DFT results

With r2SCAN+rVV10, we obtain for titanium(III) chloride [Immm] an average volume per atom of 22.6 Å3/atom. Experiment gives TiCl3 (R-3) a volume of 24.04 Å³/atom (diffraction).
With DFT-PBE, we obtain for Co2P [Fm-3m] a VRH Poisson's ratio of 0.290, a polycrystalline P-wave velocity of 7.130 km s⁻¹, a transverse sound velocity vt of the polycrystalline aggregate of 3.877 km s⁻¹ and a ΘD (elastic) of 571.9 K.
With r2SCAN+rVV10, we obtain for Cs2AgBi [Cmcm] a highest value of the Brillouin figure n⁷p²/(ρv) of 2061 10⁻⁹ m² s/kg, an orientation-averaged dn/dp of 47.08 10⁻³ per GPa, a largest stress-optical coefficient of 48.62 per TPa and a highest AO figure of merit for longitudinal acoustic waves of 211.68 10⁻¹⁵ s³/kg.
With DFT (LDA), we obtain for alpha-tantalum hemicarbide [P-3m1] (at 9 GPa) (remark: doubtful) an avg. Fermi velocity vF of 4.011 10⁵ m/s.
With DFT-PBEsol, we obtain for BaLi3 [Fm-3m] a theoretical energy gap of 0.00 eV.
Calculations on thorium diantimonide [P4/nmm] with PBEsol with the coupling to phonons yield an electronic heat capacity coefficient γel of 3.32 mJ/(mol K²).
Calculations on full-Heusler ScAu2Al with DFT-PBE yield a mass per unit volume of 10.77 g/cc, a signed distance to the hull of all other phases (positive above) of 5 meV per atom, a cohesive energy Ec of 4.12 eV/atom and a D(EF) of 0.48 per eV per atom.
Calculations on rocksalt niobium monocarbide with DFT-PBEsol yield an average volume per atom of 11.0 Å3/atom. Measurements on it find a volume of 11.16 Å³/atom (diffraction).
With r2SCAN+U, we obtain for Rb3NiO2(O2)2 [C2] an average volume per atom of 23.2 Å3/atom.
With DFT-HSE06, we obtain for CsLaBe4N4 [P4/mcc] a theoretical minimum direct band gap of 2.35 eV.
Calculations on aluminium phosphate [I-43d] with r2SCAN+rVV10 yield an average volume per atom of 14.8 Å3/atom. In experiments on AlPO4 (P3221), the volume is 12.88 Å³/atom (298 K, diffraction).
Calculations on a (100)-oriented surface of ordered Ta0.5Nb0.5Se4 [P422] (film 11.8 angstroms in thickness) with DFT-PBE yield a work function φ of 5.27 eV.
With r2SCAN+U, we obtain for ZnMn2(BO3)2 [P21212] a theoretical minimum direct band gap of 2.98 eV.
With DFT-r2SCAN, we obtain for Na4SbH [Cmc2_1] an enthalpy of formation of -0.46 eV/atom.
With DFT-r2SCAN, we obtain for Tb2Mg3Ni3 [Cm] (remark: 4f levels left out) a theoretical energy gap of 0.00 eV.
Calculations on Ba3Co2O6 [I4/mmm] (double counting: following, kelvin: 600) with PBEsol+DMFT at 600 K yield a share of the density of states projected onto magnetic ions at the poorer edge of that gap of 73 %.
Calculations on BeP2N4 [I-4] (temperature: 300, doping: 19) with r2SCAN's bands with HSE06's correction to the gap (without spin-orbit coupling) yield a theoretical bandgap used in the calculation (negative if the bands overlap) of 4.40 eV.
With DFT-r2SCAN, we obtain for ZrCu2Hg [Fm-3m] a mass per unit volume of 10.89 g/cc, a cohesive energy Ec of 3.64 eV/atom and a D(EF) of 0.34 per eV per atom.
Calculations on NbSiC2 [P-4m2] with DFT-r2SCAN yield an electronic density of states near the Fermi level (within about 0.2 eV) of 0.279 states/eV per atom.
With DFT-r2SCAN, we obtain for Na3CuFe4O8 [P1] a mass per unit volume of 3.92 g/cc, a signed distance to the hull of all other phases (positive above) of 32 meV per atom and a cohesive energy Ec of 4.66 eV/atom.
Calculations on Mn3Ru3SiAs2 [P-62m] with DFT-r2SCAN yield a magnetic moment per atom of 1.46 μB/atom.
Calculations on orthorhombic antiperovskite Ca3PN with DFT-PBE yield a mass per unit volume of 2.60 g/cc, a signed distance to the hull of all other phases (positive above) of -94 meV per atom and a cohesive energy Ec of 3.96 eV/atom.
With r2SCAN+U, we obtain for iron(III) chloride [Fddd] an enthalpy of formation of -1.04 eV/atom. Experimentally, FeCl3 (trigonal, R-3) has a formation enthalpy of -397 kJ/mol.
With DFT-HSE06, we obtain for PbIF [P4/nmm] a magnetic moment per atom of 0.00 μB/atom.
With r2SCAN+rVV10, we obtain for barium imide [P4/nmm] a magnetic moment per atom of 0.00 μB/atom.
Calculations on O3-NaRhO2 [R-3m] (+3% biaxial strain in the (0001) plane) with DFT-PBEsol yield a GH of 70.22 GPa, a Young's modulus (Voigt–Reuss–Hill average) of 173.5 GPa, an elastic modulus C11 of 266.6 GPa, an elastic modulus C12 of 63.92 GPa and an elastic modulus C13 of 56.47 GPa.
With DFT-HSE06, we obtain for yttrium oxybromide [P4/nmm] a theoretical minimum direct band gap of 5.69 eV.
With DFT-r2SCAN, we obtain for NaPt3Cd4 [P4/mmm] a bulk modulus of 108 GPa.
Calculations on CsYbCl3 [Pm-3m] with r2SCAN+rVV10 yield a mass per unit volume of 4.44 g/cc, a signed distance to the hull of all other phases (positive above) of -22 meV per atom and a cohesive energy Ec of 4.01 eV/atom.
With r2SCAN, for the best-conducting or the mean polarisation, we obtain for URe3C [Pm-3m] (remark: above a zero of ε1 at 0.54 eV that is too damped to count) a lowest plasmon energy for the electric field along the most conductive direction or averaged over directions of 22.00 eV.
Calculations on pašavaite (Pd3Pb2Te2) with DFT-PBE yield a mass per unit volume of 9.46 g/cc, a signed distance to the hull of all other phases (positive above) of -31 meV per atom, a cohesive energy Ec of 3.50 eV/atom and a D(EF) of 0.25 per eV per atom. Experiment gives Pd3Pb2Te2 (Pmmn) a density of 10.18 g/cm³ (pašavaite, calculated from X-ray cell).
With DFT-r2SCAN, we obtain for Sc2Pt [I4/mcm] a mass per unit volume of 7.63 g/cc, a signed distance to the hull of all other phases (positive above) of 112 meV per atom, a cohesive energy Ec of 5.51 eV/atom and a D(EF) of 0.90 per eV per atom.